Simulation summary

| Formula | Symmetry | System | Method | Remark | Result | experiment |
|---|---|---|---|---|---|---|
| W2Ag2O7 | P-1, No. 2 | - | DFT (r2SCAN) | - | computed Kane parameter Ep for the transition across the lowest direct bandgap 0.00 eV | - |
| double perovskite MnNiY2O6 | - | - | r²SCAN+U+rVV10 | - | mass per unit volume 5.98 g cm⁻³; energy above the convex hull of competing phases -42 meV/atom | - |
| K3NiO3 | C2/m | - | r²SCANh | - | Eg (r2SCANh) 2.37 eV; difference between the direct and fundamental band gaps (r2SCANh) 0.00 eV | - |
| chalcopyrite-type ZnSiP2 | - | - | r²SCANh | - | computed Eg (direct) 2.04 eV; mass per unit volume 3.42 g cm⁻³; energy above the convex hull of competing phases -160 meV/atom | smallest direct gap = 2.96 eV (298 K), density = 3.39 g/cm³ (X-ray) |
| In4S3 | Pnnm, No. 58 | - | DFT (r2SCAN) | - | electron density-of-states effective mass 0.32 m₀; electron effective mass in the lightest direction 0.23 m₀; electron effective mass in the heaviest direction 0.31 m₀; vertical energy gap from the conduction band edge to the next band up 0.21 eV; density of states effective mass of holes mdh 0.57 m₀; mh* along the lightest direction 0.20 m₀ | - |
| Ag | Fm-3m, No. 225 | at 4.5 GPa | DFT-PBE | - | computed E_gap 0.0 eV | Ag (Fm-3m) at ambient pressure: band gap = 0 eV (a metal, no gap) |
| H4FeMnO4 | P2/m, No. 10 | nanosheet, 2 layers | rVV10 | not the ground state | CBM depth below vacuum 1.9 eV | - |
| NbCrF6 | P-1, No. 2 | - | r²SCAN+U | - | maximum on-site magnetic moment 3.12 μ_B; Js 0.00 T; energy of the lowest non-ferromagnetic order relative to the ferromagnetic state -2 meV per magnetic atom | - |
| TcAlB | Cmcm | - | DFT (r2SCAN) | - | mean atomic volume 11 Å³ per atom | - |
| CuRbSe2 | P4/mbm, No. 127 | - | DFT (r2SCAN) | - | mean atomic volume 28 Å³ per atom | - |
| ScAgP2S6 | P-31c, No. 163 | - | DFT (r2SCAN) | - | ε_inf 6.08 | - |
| Pb2Bi2U2O11 | Pm | - | DFT (r2SCAN) | - | mean atomic volume 15 Å³ per atom | - |
| Ta2PdS3Se3 | - | Bi_Se (site 1 of 3) in a sheet, 1 in 9 | DFT-PBE | - | lattice parameter along the a axis 3.327 Å; b lattice parameter 18.75 Å; thickness between the outermost atoms 3.679 Å; average distance from the impurity site to the 3 nearest atoms 2.925 Å; per-atom area change ΔA/A0 -0.430 % | - |
| CuNi7As | P4_2/mnm, No. 136 | - | DFT-PBEsol | - | maximum on-site magnetic moment 0.33 μ_B; Js 0.17 T; Fermi-level spin polarization magnitude 41 %; energy of the lowest non-ferromagnetic order relative to the ferromagnetic state 4 meV per magnetic atom | - |
| SnIrTh | P-62m, No. 189 | - | DFT-PBEsol | - | mean atomic volume 22 Å³ per atom | - |
| ScBiBr6 | R-3, No. 148 | - | r²SCAN+rVV10 | - | conduction-band effective mass 0.75 m₀ | - |
| Pb2YSbO6 | Fm-3m | - | DFT (r2SCAN) | - | conduction-band effective mass 0.33 m₀ | - |
| demicheleite-(Br) (BiSBr) | Pnma, No. 62 | - | hybrid DFT (HSE06) | - | computed E_gap 2.7 eV | band gap = 1.88 eV (SbSI type) |
| BeNaAs | P4/nmm, No. 129 | - | the RPA on the volume (on PBEsol's orbitals) | - | RPA atomic volume 17.29 Å³ per atom | BeNaAs (P63/mmc): volume = 18.85 Å³/atom (diffraction) |
| ScLu2Te3 | R-3, No. 148 | - | DFT (r2SCAN) | - | mass per unit volume 7.95 g cm⁻³; E_coh 4.56 eV per atom; DOS at EF 0.61 per eV per atom | - |
| NiKCl3 | Pm-3m, No. 221 | - | r²SCAN+U+rVV10 fit to orders, mean field | - | MFA antiferromagnetic transition temperature T_N by energy-mapping analysis 543 K | - |
| MnCu2O4 | Pmmn, No. 59 | - | DFT (r2SCAN) | - | mass per unit volume 5.53 g cm⁻³; energy above the convex hull of competing phases 67 meV/atom; E_coh 4.43 eV per atom | - |
| Zn4MgO5 | P3m1, No. 156 | +3% uniaxial strain along [1-100] | DFT-PBEsol | - | harmonic mean of the directional hole effective masses 0.660 m₀; strain energy Es 3.871 meV/atom; uniaxial stress (tension positive) 3.657 GPa | - |
| CuSrP | P6_3/mmc, No. 194 | - | hybrid DFT (HSE06) | - | computed E_gap 0.4 eV | - |
| δ′-NbN | P63/mmc | at 12 GPa | DFT (r2SCAN) | - | resistivity ρ at 300 K 15 μΩ·cm | NbN (fcc, Fm-3m) at ambient pressure: resistivity = 78 μΩ cm |
| GeSSe | P3m1, No. 156 | nanosheet, 1 layer | PBEsol+D3(BJ) | - | cleavage energy 0.6 J m-2 | - |
| wurtzite InN | - | -0.8% biaxial strain in the (0001) plane | LDA+SOC | - | computed E_gap 0.0 eV | unstrained InN (P63mc): band gap = 0.7 eV (photoluminescence) |
| CuS | R3m | - | DFT-PBEsol | - | magnetic moment 0.0 μB/atom | - |
| ZnSiN2 | P3m1, No. 156 | +1% biaxial strain in the (0001) plane | PBEsol+U | - | mean atomic volume 10 Å³ per atom | - |
| Al3CoLi4O8 | R-3m, No. 166 | - | DFT (r2SCAN) | - | E_form -2.7 eV per atom | - |
| LiCd2BrCl4 | P3m1 | - | TASK | - | computed Eg,dir^TASK − Eg,fund^TASK 0.10 eV | - |
| TaTiSi4(010) surface | Amm2, No. 38 | 7.1 Å film | DFT-PBEsol | - | density of states within about 0.2 eV of the Fermi energy 0.452 states/eV per atom | - |